Simulation summary

Q: What does DFT (PBE) give for NaPt in P-6m2?
A: The formation energy is -0.2 eV atom⁻¹.

Task: estimate the DFT (r2SCAN) result for tetragonal Al1 Cu1 Hf2 in No. 139 (at the lattice parameters of Ti<sub>2</sub>CuAl).
Answer: nearest-neighbor distance averaged over all atoms 2.762 Å and average Hf-site bond length (12 nearest neighbors) 2.768 Å

Q: What does PET-OMat-S (machine-learned potential) give for cubic perovskite CsCdF₃ in Pm-3m (-1% (001) biaxial strain)?
A: The volume per atom is 19 A^3/atom.

When unstrained LiCl (NaCl structure, Fm-3m) is measured, the band gap is 9.4 eV.
Task: estimate the DFT (PBE) result for rock-salt LiCl in Fm-3m (+2.4% biaxial strain in the (001) plane).
Answer: calculated bandgap 6.1 eV

Task: estimate the r²SCAN+U+rVV10 result for CrVSCl3 in C2/c.
Answer: maximum local moment m<sub>max</sub> 2.85 Bohr magnetons, magnetization 0.00 T and energy advantage of parallel spin alignment over the best alternative arrangement -59.6 meV per magnetic atom

When F4 Na1 Sc1 (hexagonal) is measured, the refractive index is 1.431 (at 589 nm, in the basal plane).
Q: What does r²SCAN, of the electrons alone, at long wavelengths give for tetragonal F4 Na1 Sc1 in No. 125?
A: The refraction index is 1.509 and the birefringence δ is 0.061.

Q: What does DFT (r2SCAN) give for orthorhombic Ag2 Cu1 Nb1 Se4 in No. 23?
A: The calculated bandgap is 1.1 eV.

Q: What does r²SCAN+rVV10 give for orthorhombic Sr1 Te3 in No. 63?
A: The smallest eigenvalue of the plasma frequency tensor is 0.95 eV, the flat-surface solar absorptance is 32 %, the LSPR quality factor −ε′/ε″ (λ = 555 nm) is 3.21, the reflectance (555 nm) is 68 % and the absolute reflectance anisotropy between polarizations at 555 nm is 74 points.

When bulk Te (P3121) is measured, the band gap is 0.34 eV (bulk).
Q: What does DFT (PBEsol) give for a (0001)-oriented t-Te surface (slab thickness = 6.0 Å)?
A: The calculated bandgap is 0.4 eV.

Q: What does HSE06 with spin-orbit coupling give for monoclinic Ag2 S3 Te1 in No. 9?
A: The HSE06+SOC band gap is 2.29 eV, the spin splitting at the top of the valence band with the HSE06 hybrid functional is 6 meV, the Rashba spin-orbit coupling parameter at the top of the valence band in HSE06 is 0.07 eV Å, the HSE06 share of the spin texture along one axis near the VBM is 54 %, the overall proportion of VBM spin polarization along one axis from HSE06 is 53 % and the CBM spin splitting (HSE06) is 45 meV.

Q: What does PBE+D3(BJ) give for a two-dimensional crystal of Ga1 S1 (bilayer, one layer rotated by 180°, S directly above Ga)?
A: The interlayer binding energy of the bilayer is 0.286 J/m^2.

Experiment gives LaCuO2 (R-3m) a volume of 18.10 Å³/atom (diffraction).
Q: What does DFT (r2SCAN) give for delafossite LaCuO2 in R-3m?
A: The volume per atom is 18 A^3/atom.

Task: estimate the DFT (r2SCAN) result for cubic Be1 Mn1 Ti2 in No. 225.
Answer: r2SCAN electron-phonon resistivity at 300 K in the lowest-resistivity direction 27.56 μΩ-cm

As measured, OsS2 (Pa-3) has a volume of 14.79 Å³/atom (diffraction).
Task: estimate the PET-OMAD-S (machine-learned potential) result for pyrite-type OsS<sub>2</sub>.
Answer: volume per atom 15 A^3/atom

Task: estimate the r²SCAN+rVV10 result for orthorhombic Al4 Ba1 O7 in No. 62.
Answer: total magnetic moment per atom 0.0 μ_B/atom

Task: estimate the r²SCAN+rVV10 result for tetragonal Cl6 Cs1 Ta1 in No. 129.
Answer: volume per atom 32 A^3/atom

Task: estimate the PBEsol with the coupling to phonons result for tetragonal Li1 P4 Zr3 in No. 139.
Answer: electronic heat capacity coefficient γ<sub>el</sub> 6.19 mJ/(mol K²)

Q: What does a calculation of effective masses (r²SCAN on HSE06's structure, without spin-orbit coupling) give for LiZnBO3 in C2/c?
A: The minimum eigenvalue of the hole effective-mass tensor is 1.99 m0, the m<sub>h</sub>* along the heaviest direction is 26.28 m0, the separation ΔE between the top valence band and the next lower band at the hole band edge is 0.21 eV, the smallest splitting between the lowest and next conduction bands near the conduction band minimum is 1.17 eV, the closest approach in energy of the top valence band to the next lower band around the VBM is 0.00 eV and the energy separation between the CBM and the opposite-spin conduction band edge is 0.00 eV.

Task: estimate the DFT (PBEsol) result for rhombohedral Ba2 Cl1 N1 in No. 166.
Answer: lowest zone-center optical phonon frequency (negative if imaginary) 66.40 cm⁻¹

Q: What does hybrid DFT (HSE06) give for NaCa2AgSb2 in Pmn21?
A: The calculated minimum direct energy gap is 1.04 eV, the mass density is 4.69 g/cc and the decomposition energy (negative if stable) is 21 meV per atom.

Q: What does DFT (r2SCAN) give for cubic H3 Na1 Pd1 in No. 221?
A: The mass density is 4.81 g/cc, the decomposition energy (negative if stable) is -49 meV per atom, the atomization energy per atom is 2.74 eV atom⁻¹ and the DOS(E<sub>F</sub>) is 0.11 per eV per atom.

Q: What does hybrid DFT (HSE06) give for monoclinic F6 K3 Y1 in No. 14?
A: The calculated minimum direct energy gap is 8.84 eV.

Q: What does rigid-ion Morse (force field) give for tetragonal Mg1 O2 Zn1 in No. 123 (-0.75% (001) biaxial strain)?
A: The elastic strain energy is 1.106 meV per atom and the mean in-plane stress σ<sub>∥</sub> (positive = tensile) is -2.626 GPa.

Task: estimate the DFT (LDA) result for tetragonal Al1 B1 N2 in No. 115 (+4.5% (001) biaxial strain).
Answer: volume per atom 8 A^3/atom

Q: What does r²SCAN with spin-orbit coupling give for rhombohedral Cl6 Cu1 Nb1 in No. 146?
A: The Rashba coupling strength α<sub>R</sub> at the bottom of the conduction band in r2SCAN is 0.09 eV Å, the fraction of the CBM spin texture along a single axis (r2SCAN) is 94 %, the overall single-axis fraction of the CBM spin texture (r2SCAN) is 70 % and the valley splitting at the valence band maximum (r2SCAN) is 0.000 meV.

Task: estimate the PBEsol with the coupling to phonons result for rhombohedral La1 S2 Sc1 in No. 166.
Answer: electronic heat capacity coefficient γ<sub>el</sub> 5.43 mJ/(mol K²)

Task: estimate the PET-OMat-S+D3(BJ) (machine-learned potential) result for a two-dimensional crystal of monoclinic Hf3 S9 Se1 Zr2 in No. 8 (2L).
Answer: energy of cleavage 0.4 J/m^2

Task: estimate the DFT (PBEsol) result for cubic Co2 P1 in No. 225.
Answer: electron-phonon resistivity at 300 K 5 μΩ-cm

Q: What does r²SCAN+U give for monoclinic Co3 Ge2 Li1 O8 in No. 15?
A: The mass density is 5.44 g/cc and the decomposition energy (negative if stable) is 49 meV per atom.

Q: What does DFT (PBE) give for cubic ReO<sub>3</sub>?
A: The Fermi velocity averaged over the Fermi surface is 8.686 10⁵ m/s.

Task: estimate the DFT (PBE) result for tetragonal Al1 Te2 Tl1 in No. 140.
Answer: volume per atom 32 A^3/atom

Task: estimate the DFT (PBE) result for monoclinic O11 Y2 Zr4 in No. 8.
Answer: formation energy -3.5 eV atom⁻¹